Computed values

* tetragonal Be2SnGeAs4 in I-4, Sb at the Sn position, Δμ at the growth limit of lowest defect ΔH_f: r2SCAN with HSE06 band edges defect formation energy E^f for a mid-gap Fermi level 0.78 eV
* CaY2Pd in Cmcm: DFT-r2SCAN electric field gradient V_zz at Ca 1.40 ×10²¹ V/m², EFG asymmetry parameter η at the Ca site 0.66, absolute value of the nuclear quadrupole coupling constant of calcium 1.38 MHz, max. NQR freq. (Ca) 0.283 MHz, electric field gradient V_zz at Y -2.67 ×10²¹ V/m², EFG asymmetry parameter η at the Y site 0.63
* tetragonal CaCuSi in I4_1md: DFT-r2SCAN mean Bader atomic volume of calcium 13.8 Å^3, mean Bader atomic volume of copper 20.2 Å^3, mean Bader atomic volume of silicon 25.3 Å^3
* anti-Ruddlesden-Popper Ca4Sb2O in I4/mmm, electrons in the conduction band: HSE06 + spin-orbit coupling largest ratio of power factor to scattering time at 600 K with a thermopower of at least 100 μV/K in magnitude 7.0 ×10¹⁰ W/(m K² s), largest ratio of power factor to scattering time at 900 K with a thermopower of at least 100 μV/K in magnitude 15 ×10¹⁰ W/(m K² s)
* monoclinic potassium phthalimide in P2_1/c: r2SCAN+rVV10 average net Bader charge per K atom 0.88 e, average net Bader charge per C atom 0.33 e, average net Bader charge per O atom -1.26 e, average net Bader charge per N atom -1.28 e, average net Bader charge per H atom 0.06 e
* α-TeO2 in P41212, +1% biaxial strain in the (001) plane: DFT-r2SCAN cell volume per atom 15 Å³/atom; vs experiment: unstrained TeO2 (P41212): volume 14.70 Å³/atom (diffraction)
* rhombohedral Ca2AuB in R3m: SevenNet-l3i5 (machine-learned potential) c44 5.81 GPa, VRH Poisson's ratio 0.294, polycrystalline longitudinal elastic wave velocity v_l 3.049 km s⁻¹, isotropic aggregate V_S 1.647 km s⁻¹, elastic-constant Debye temperature T_D 184.2 K
* monoclinic Sr2GeSe4 in P2_1/m: r2SCAN+rVV10 computed smallest direct gap 1.79 eV; vs experiment: Sr2GeSe4 (Ama2): band gap 2.0 eV (optical)
* CsK5I6 in C2/m: r2SCAN+rVV10 electron effective mass at 8° from [101] 0.34 m_e, m_e* perpendicular to that axis 0.35 m_e
* H-lanthanum borate in P2_1/m, Tm at the La position: r2SCAN with HSE06 band edges (remark: further charges may be stable) E_ZPL (electron capture, initial charge +1) 5.40 eV, structural relaxation energy after a defect of charge +1 captures an electron 1.31 eV, mean phonon energy ħω for electron capture at q = +1 67 meV, classical NMP barrier (e⁻ capture, initial charge state +1) 3.19 eV, peak photon energy emitted if electron capture by the +1 charge state is radiative 4.09 eV, spectral width of the emission at T = 300 K (e⁻ capture, initial q = +1) 0.75 eV
* MgZnRhO4 in Imma: DFT-HSE06 computed E_g 1.6 eV
* tetragonal PrMn4Al8 in I4/mmm, (101)-oriented surface, half a plane of Al termination above Al and Mn2Al2: DFT-r2SCAN work function φ 4.3 eV
* monoclinic Pd2AgGa8 in C2/m: DFT-r2SCAN worst-axis ρ_0λ 20.8 ×10⁻¹⁶ Ω m²
* monoclinic Co4AmO8 in C2/m: r2SCAN+U ΔH_f -1.5 eV atom⁻¹
* trigonal Fe2Ni in P-3m1: r2SCAN + spin-orbit coupling Ni orbital moment for magnetization along the c axis 0.047 μ_B, Ni orbital moment for magnetization along the a axis 0.050 μ_B
* monoclinic rhenium oxytetrafluoride in C2/c: r2SCAN+rVV10 magnitude of the spin contribution to the rhenium magnetic moment in the presence of SOC 0.33 μ_B